| Crystal | Space group | System | Theory | Remark | Result | observed |
|---|---|---|---|---|---|---|
| rhombohedral Sb4 Te3 | R3̄m | - | LDA | - | V/N 30.3 Å3/atom | volume = 31.50 Å³/atom (293 K, diffraction) |
| monoclinic Ag1 Cl6 Co2 Tl1 | C2/c | - | r2SCAN+U+rVV10 | - | V_zz(Tl) 5.70 ×10²¹ V/m²; EFG asymmetry parameter η at the Tl site 0.30; V_zz(Ag) 2.74 ×10²¹ V/m²; EFG asymmetry parameter η at the Ag site 0.47; V_zz(Co) -0.57 ×10²¹ V/m²; EFG asymmetry parameter η at the Co site 0.56 | - |
| tetragonal Br2 Cl4 Hf1 Rb2 | I4/m | - | PBEsol | - | lowest optical-branch frequency at the BZ center (negative for an imaginary mode) 31.27 cm⁻¹; direction-averaged optical dielectric constant 3.100; polarization-averaged long-wavelength refractive index 1.761; birefringence Δn (n_e − n_o) 0.047 | - |
| Mg4Pt15Zn | P4/mmm | - | r2SCAN | - | L* (CIELAB colour) 85; a* (CIELAB colour) -4; b* 0.00; chroma in the CIE L*a*b* colour space 4 | - |
| monoclinic Ba3 Cr2 O9 Zr1 | C2 | - | r2SCAN+U | - | E_hull 67 meV atom⁻¹; density 6.42 g cm⁻³ | - |
| triclinic Ag2 Br8 Pb1 Th1 | P1̄ | - | r2SCAN+rVV10 | - | per-atom electron population of the occupied Ag(4d) states 9.9; Ag 4d-band center vs. VBM (occupied states) -2.27 eV; per-atom electron population of the occupied Pb(6s) states 2.0; Pb 6s-band center vs. VBM (occupied states) -7.02 eV; per-atom electron population of the occupied Pb(6p) states 1.3; per-atom electron population of the occupied Th(6d) states 2.1 | - |
| monoclinic O7 Pb1 Ti3 | P2₁/m | p-type transport | HSE06+SOC | - | maximum PF/τ at 300 K 11 ×10¹⁰ W/(m K² s); maximum PF/τ at 600 K 19 ×10¹⁰ W/(m K² s); maximum PF/τ at 900 K 23 ×10¹⁰ W/(m K² s) | - |
| tetragonal Al2 Au1 Ta1 | P4/mmm | - | r2SCAN | - | L* (CIELAB colour) 72; a* (CIELAB colour) 1; b* -3; chroma in the CIE L*a*b* colour space 3 | - |
| alpha-SrSiO₃ | - | - | HSE06 | - | calculated electronic band gap 6.42 eV | - |
| orthorhombic Sb1 Se3 Y4 | Cmmm | - | r2SCAN+rVV10 | - | V_zz(Sb) 0.80 ×10²¹ V/m²; EFG asymmetry parameter η at the Sb site 0.86; Sb quadrupolar coupling magnitude 10.5 MHz; frequency of the uppermost Sb NQR line 2.84 MHz | - |
| rhombohedral Cl6 Cu2 Pt1 | R3̄ | - | r2SCAN+rVV10 shifted to the HSE06 gap | - | calculated energy difference ΔE (absorption onset minus band gap) 0.12 eV; lowest photon energy with direct absorption coefficient α_dir ≥ 10 μm⁻¹ 2.10 eV; absorption coefficient at 589 nm from direct transitions 11 per μm; ideal solar cell efficiency for a 0.5 μm thick absorber with direct absorption only 19.0 % | - |
| triclinic Bi2 O21 S6 | P1̄ | Mg-on-Bi substitution (Mg_Bi), 2i site at (0.34, 0.41, 0.72), under the growth conditions most favorable for the defect | r2SCAN+rVV10 with HSE06 band edges | further charges may be stable | defect formation energy ΔH_D,q (q = +1, E_F = E_V) 2.28 eV; defect formation energy ΔH_D,q (q = 0, E_F = E_V) 1.37 eV; defect formation energy ΔH_D,q (q = -1, E_F = E_V) 3.35 eV | - |
| tetragonal Ni3 Ru1 Si4 Y4 | P4̄m2 | - | r2SCAN | - | elastic tensor component C11 192 GPa; elastic tensor component C12 61.0 GPa; elastic tensor component C13 79.1 GPa; elastic tensor component C33 114 GPa; elastic tensor component C44 63.5 GPa; elastic tensor component C66 92.6 GPa | - |
| C9H13ClN2O2 | P-1 | - | r2SCAN+rVV10 | - | elastic tensor component C44 9.2 GPa; elastic tensor component C55 1.1 GPa; elastic tensor component C66 3.1 GPa; elastic tensor component C14 -0.6 GPa; elastic tensor component C15 -0.7 GPa; elastic tensor component C16 0.4 GPa | - |
| monoclinic Cu₂SiS₃ | - | Cu 2p core level, reference: copper, in space group 225 | r2SCAN | - | core-electron binding energy (CEBE) measured from the VB top 932.50 eV; binding energy shift ΔE_B -0.20 eV; initial-state contribution to the core-level shift -1.22 eV; screening contribution to ΔE_B 1.02 eV | - |
| tetragonal Cr1 Cu1 Ni4 | P4/mmm | - | r2SCAN | - | N_3d(E_F) of Cr in states/(eV·Cr atom) 0.59; N_3d(E_F) of Ni in states/(eV·Ni atom) 1.25; N_3d(E_F) of Cu in states/(eV·Cu atom) 0.29 | - |